Calculated properties

In the lab, ZrC (Fm-3m) shows a C44 of 159.3 GPa (single crystal, 298 K, carbon-deficient, ZrC0.89 to ZrC0.94). We ran DFT-PBEsol on cubic ZrC and found that its elastic modulus C33 is 499 GPa, its elastic modulus C44 is 155 GPa and its elastic modulus C66 is 155 GPa.
We ran BEEF-vdW on L21 Ni₂CuSb and found that its lowest Γ-point phonon frequency excluding acoustic modes (imaginary reported as negative) is 144.5 cm-1.
We ran DFT-r2SCAN on Ba₅Ga₅Si (#187) and found that its shear modulus G is 20.2 GPa, its modulus of elasticity is 50.3 GPa, its Poisson ratio (ν) is 0.25, its density ρ is 5.32 g/cc, its B is 32.6 GPa and its universal anisotropy factor AU is 0.11.
When β-Ga₂Se₃ (under biaxial strain of +1.6% in the (001) plane) is calculated with DFT-r2SCAN (remark: without LO-TO splitting), the top zone-centre optical mode is 279 cm-1.
When HgS (Pm-3m) is calculated with DFT-HSE06, the mean density of states in a window of roughly ±0.2 eV centred on EF is 0.514 states/eV per atom and the mean Fermi velocity ⟨vF⟩ is 7.674 10⁵ m/s.
We ran PET-OMat-S (machine-learned potential) on Ca₂Hg₃Cu₂ (#12) and found that its bulk modulus B is 49 GPa.
We ran DFT-r2SCAN on Tm₃PbC (#221) and found that its perceptual lightness L* is 74, its CIELAB a* is -2, its CIELAB b* (+ yellow, − blue) is 6 and its chroma C* is 7.
When SrSO₄ (#63) is calculated with DFT-r2SCAN, the electron effective mass along the a axis is 0.49 m0, the electron mass parallel to the c-axis is 0.51 m0 and the electron effective mass along the b axis is 0.54 m0.
As measured, RbGdS2 (R-3m) has a volume of 27.71 Å³/atom (293 K, diffraction). We ran r2SCAN+rVV10 on RbGdS₂ (#166) and found that its V/N is 28 Å³ per atom.
When In3Sn2 (Immm) is calculated with DFT-r2SCAN, the Fermi-level density of states is 0.47 per eV per atom.
We ran r2SCAN+rVV10 on Na₃La₂UTe₆ (#12) and found that its La 5d orbital occupancy per atom is 1.8, its La 4f orbital occupancy per atom is 0.2, its VBM-referenced center of mass of the occupied La 4f partial DOS is -1.98 eV, its U 6d orbital occupancy per atom is 2.0, its U 5f orbital occupancy per atom is 3.2 and its VBM-referenced center of mass of the occupied U 5f partial DOS is -0.19 eV.
We ran DFT-r2SCAN on LaMg₃Sn₂ (#12) and found that its Fermi-level density of states is 0.46 per eV per atom.
We ran DFT-r2SCAN on Nb₆RhPd (#139) and found that its shear modulus G is 40.4 GPa, its modulus of elasticity is 113 GPa, its Poisson ratio (ν) is 0.40, its density ρ is 9.30 g/cc, its B is 194 GPa and its universal anisotropy factor AU is 0.88.
We ran DFT-r2SCAN on Y₂Co₂SnC (#71) and found that its NN Co–C separation is 1.72 Å, its NN Co–Sn separation is 2.49 Å and its NN Y–C separation is 2.63 Å.
When Ca₃Pd₂Zn₇ (#166) is calculated with DFT-r2SCAN, the NN Pd–Zn separation is 2.60 Å, the dNN(Zn–Zn) is 2.69 Å, the NN Ca–Pd separation is 3.13 Å and the NN Ca–Zn separation is 3.18 Å.
We ran DFT-r2SCAN on Pd5CdP (P4/mmm) and found that its electric field gradient Vzz at Cd is -0.05 ×10²¹ V/m², its (Vxx − Vyy)/Vzz at the Cd site is 0.00, its electric field gradient Vzz at P is 0.22 ×10²¹ V/m² and its (Vxx − Vyy)/Vzz at the P site is 0.00.
When TiO(201̄) grown on body-centered cubic W(100), fit 2 is calculated with r2SCAN+rVV10, the ideal work of separation is 3.32 J/m², the minimum distance across the interface d_min is 2.20 Å and the contact potential is -1.69 eV.
We ran r2SCAN+rVV10 on Ca2LaYTe4 (P2/m) and found that its volume-normalized absorption cross section of a small nanosphere in water (400–700 nm) is 6.9 μm²/μm³ and its volume-normalized absorption cross section of a small nanosphere in water (700–1350 nm) is 23 μm²/μm³.
We ran r2SCAN+rVV10 on AlPSe₂S₂ (#1) and found that its bulk modulus B is 28 GPa.
When Sb2AsP (R3m) is calculated with r2SCAN+rVV10, the elastic stiffness C11 is 122 GPa, the elastic stiffness C12 is 40.8 GPa, the elastic stiffness C13 is 26.6 GPa, the elastic stiffness C33 is 38.7 GPa, the elastic stiffness C44 is 42.4 GPa and the elastic stiffness C14 is 23.9 GPa.
As measured, CuSiO3·H2O (R-3) has a band gap of 3.8 eV (rhombohedral dioptase, hexahydrate, powder, 300 K, UV-VIS reflectance). We ran DFT-HSE06 on CuSiO₃·H₂O (#148) and found that its calculated smallest direct band-gap energy Eg,dir is 4.39 eV.
When HfCuGa₂ (#123) is calculated with DFT-r2SCAN, the mean Bader effective charge QB of Hf is 1.39 e, the mean Bader effective charge QB of Cu is -0.48 e and the mean Bader effective charge QB of Ga is -0.46 e.
We ran DFT-r2SCAN on the (110) surface of MgLaNiAl (Cmc21) (11.9 Å film) and found that its calculated band gap is 0.0 eV.
When Na2EuIO6 (P21/c) is calculated with DFT-r2SCAN, the valence-band effective DOS at room temperature is 7.3e+19 per cm³, the energy separation to the next valence band of the same spin is 0.00 eV and the energy offset to the valence-band maximum of the other spin channel is 0.43 eV.
When NiOBr (#129) is calculated with r2SCAN+U+rVV10, the imaginary part of the dielectric constant due to interband transitions at 0.5 eV is 4.7, the imaginary part of the dielectric constant due to interband transitions at 0.75 eV is 5.3, the imaginary part of the dielectric constant due to interband transitions at 1 eV is 4.6, the imaginary part of the dielectric constant due to interband transitions at 1.25 eV is 0.57, the imaginary part of the dielectric constant due to interband transitions at 1.5 eV is 0.29 and the imaginary part of the dielectric constant due to interband transitions at 2 eV is 0.28.
When CaAl12O19 (P63mc) is calculated with DFT-r2SCAN (remark: without LO-TO splitting), the top zone-centre optical mode is 893 cm-1.
When MgCd3HgSe5 (R3m) is calculated with DFT-PBEsol, the elastic modulus C33 is 79.00 GPa, the elastic modulus C44 is 13.08 GPa, the Poisson's ratio (Voigt–Reuss–Hill average) is 0.365, the polycrystalline longitudinal sound velocity is 3.526 km s⁻¹, the polycrystalline transverse sound velocity is 1.626 km s⁻¹ and the θD from elastic constants is 179.8 K.
We ran DFT-r2SCAN on BaAc₂TiN₄ (#63) and found that its energy above hull (E_hull) is 50 meV atom⁻¹, its cohesion energy is 5.47 eV/atom, its density ρ is 7.28 g/cc and its SOC-corrected formation energy is -1.360 eV/atom.
When CoNiSn₃ (#164) is calculated with DFT-r2SCAN, the net magnetization is 0.0 μB/atom.
We ran DFT-r2SCAN on Ba₂Au₇Zn (#115) and found that its mean Bader effective charge QB of Ba is 1.42 e, its mean Bader effective charge QB of Au is -0.46 e and its mean Bader effective charge QB of Zn is 0.36 e.
We ran r2SCAN+rVV10 on Rb3NdHo2Te6 (C2/m) and found that its electron effective mass along the b axis is 0.42 m0, its electron effective mass along the a axis is 0.42 m0 and its conduction-band effective mass normal to the (001) plane is 0.72 m0.
When Zr₂PS₂ (#166) is calculated with r2SCAN+rVV10, the plasma frequency ωp is 3.59 eV, the Fermi-surface rms average of vF is 5.62 ×10⁵ m/s, the product of resistivity and mean free path is 22.2 ×10⁻¹⁶ Ω m², the minimum plasma energy ħω_p is 1.18 eV, the maximum plasma energy ħω_p is 4.31 eV and the ρ × λ (best axis) is 15.4 ×10⁻¹⁶ Ω m².